First-principles data

- BaTa2O6 (P-31m), holes: HSE06 + SOC S at carrier concentration 1e+18 cm⁻³ and T = 600 K 628 μV K⁻¹, S at carrier concentration 1e+19 cm⁻³ and T = 600 K 431 μV K⁻¹, S at carrier concentration 1e+20 cm⁻³ and T = 600 K 246 μV K⁻¹, S at carrier concentration 1e+21 cm⁻³ and T = 600 K 132 μV K⁻¹
- Al₃Np(BO₃)₄ (No. 5): r2SCAN E above hull 0.0 meV atom⁻¹, cohesive energy of the solid 6.71 eV atom⁻¹, theoretical density 4.97 g/cc, spin-orbit-corrected formation energy per atom -2.993 eV atom⁻¹
- Bi₂OS₂ (No. 129): HSE06 + SOC a-axis electrical conductivity per relaxation time σ/τ of the undoped material at 300 K 6.4e-05 ×10¹⁸ per Ω m s, a-axis electrical conductivity per relaxation time σ/τ of the undoped material at 600 K 0.060 ×10¹⁸ per Ω m s, a-axis electrical conductivity per relaxation time σ/τ of the undoped material at 900 K 0.67 ×10¹⁸ per Ω m s
- Na₂MgHfO₄ (No. 10): r2SCAN E above hull 39 meV atom⁻¹, cohesive energy of the solid 5.54 eV atom⁻¹, theoretical density 5.65 g/cc, spin-orbit-corrected formation energy per atom -2.839 eV atom⁻¹
- γ-lithium metaborate: r2SCAN Froehlich coupling parameter of the electron polaron 1.78, polaron binding energy for electrons 217 meV, polaron effective mass m*p (electron) 0.76 mₑ, Fröhlich polaron coupling constant for holes 3.32, polaron binding energy for holes 413 meV, m_pol (holes) 3.9 mₑ
- Ca₂PbSe₃ (No. 71): HSE06 calculated energy gap 2.50 eV
- Hf₆Si₂P (No. 189): r2SCAN resistivity × MFP, worst axis 83.7 ×10⁻¹⁶ Ω m²
- Li2CaMgAl2N4 (P-1): an estimate of Ce³⁺'s light (PBEsol ΔSCF and a learned potential's force constants) estimated Stokes shift for trivalent cerium 0.17 eV, estimated bandwidth of each component of the Ce³⁺ emission doublet at 300 K 182 meV
- Fe2PtAl3 (P4/mmm), +2% uniaxial strain along [100]: r2SCAN (remark: doubtful: the k-mesh, or the interpolation on it, may be too coarse) strain energy -0.475 meV atom⁻¹, uniaxial stress (tension positive) 0.688 GPa
- Ba4CdIn (P4/mmm): r2SCAN volume-normalised absorption cross-section of a small spherical particle in water over 400–700 nm 39 μm²/μm³, volume-normalised absorption cross-section of a small spherical particle in water over 700–1350 nm 8.6 μm²/μm³
- AgGaSn₂ (No. 123): PET-MAD-S 1.6 (machine-learned potential) elastic stiffness c44 13.64 GPa, Voigt-Reuss-Hill Poisson ratio ν_VRH 0.410, speed of sound (longitudinal, polycrystalline) 2.897 km/s, isotropic aggregate VS 1.131 km/s, θD from the mean sound velocity 135.8 K
- LiF (Fm-3m), at 300 K: r2SCAN cubic-to-harmonic force ratio in percent at classical thermal displacements 18, percentage share of four-phonon interactions in the scattering of heat-conducting phonons 22, percent of lattice heat conduction due to interband phonon tunneling 2
- TiMoNbO₆ (No. 163): MACE-MPA-0 (machine-learned potential) (remark: not the ground state) G_VRH 72.13 GPa, aggregate Young's modulus Y (VRH) 189.9 GPa, elastic stiffness c11 304.0 GPa, elastic stiffness c12 153.4 GPa, elastic stiffness c13 130.4 GPa, elastic stiffness c33 182.3 GPa
- C₁₀H₁₂BrNO₃ (No. 4): r²SCAN+rVV10 energy offset between the first and second valence bands 0.00 eV
- Hg₂ZnSe₃ (No. 9), p-type carriers: r²SCAN + SOC (remark: The undoped crystal's own electrons and holes change the coefficient by 10 μV/K or more up to 10¹⁹ per cm³ at 300 K, up to 10²⁰ at 600 K and up to 10²⁰ at 900 K, and the second set's often at heavier doping and lower temperature too. Those values, of which some even have their sign reversed, hang on the gap, and on giving electrons and holes the same relaxation time. r2SCAN usually makes a gap too narrow. HSE06 gives these bands a gap of 0.47 eV) S at carrier concentration 1e+18 cm⁻³ and T = 600 K -62 μV K⁻¹, S at carrier concentration 1e+19 cm⁻³ and T = 600 K 92 μV K⁻¹, S at carrier concentration 1e+20 cm⁻³ and T = 600 K 208 μV K⁻¹, S at carrier concentration 1e+21 cm⁻³ and T = 600 K 90 μV K⁻¹
- K3Fe2Br8 (P-1): r²SCAN+U+rVV10 N_3d(EF) of Fe in states/(eV·Fe atom) 3.18, N_4p(EF) of Br in states/(eV·Br atom) 0.24
- Nb₆NiAs₂ (No. 189): r2SCAN resistivity × MFP, worst axis 19.4 ×10⁻¹⁶ Ω m²
- BiTe₂I₄ (No. 2): PET-OMat-S+D3(BJ) (machine-learned potential) (remark: without LO-TO splitting) top zone-centre optical mode 195 cm-1
- KCrUO6 (P21/c): r²SCAN+U dNN(Cr–O) 1.58 Å, dNN(U–O) 1.81 Å, dNN(K–O) 2.71 Å
- ordered Cd₀.₇₅Zn₀.₂₅Te (No. 121), Cd vacancy defect (VCd), at (0, 0, 0), Wyckoff 2a: r²SCAN+rVV10 with HSE06 band edges zero-phonon line for electron capture in charge state +2 1.29 eV, Franck–Condon shift for electron capture at charge +2 1.44 eV
- SrCu₂O₃ (No. 65): r²SCAN+U theoretical density 5.50 g/cc, formation energy with respect to competing phases 10 meV atom⁻¹
- IrSi on Si(001), with segregated Ti: r2SCAN interface energy 0.90 J/m2
- Ba4Ag2Au (C2/m): r2SCAN average atomic basin volume of barium from Bader analysis 40.9 Å^3, average atomic basin volume of silver from Bader analysis 40.2 Å^3, average atomic basin volume of gold from Bader analysis 49.0 Å^3
- ordered Hf₀.₆Ti₀.₄S₂, Se on the S site (SeS) (site 3 of 5) in a sheet, 1 of 20 replaced: vdW-DF E_vac − E_CBM 5.62 eV